In the gas phase, Er has an ionization energy of 6.11 eV as a free atom.

The ionization energy of Cf is 6.28 eV.

The element Fr has an ionization energy of 4.07 eV.

What is the ionization energy of No? It is 6.63 eV.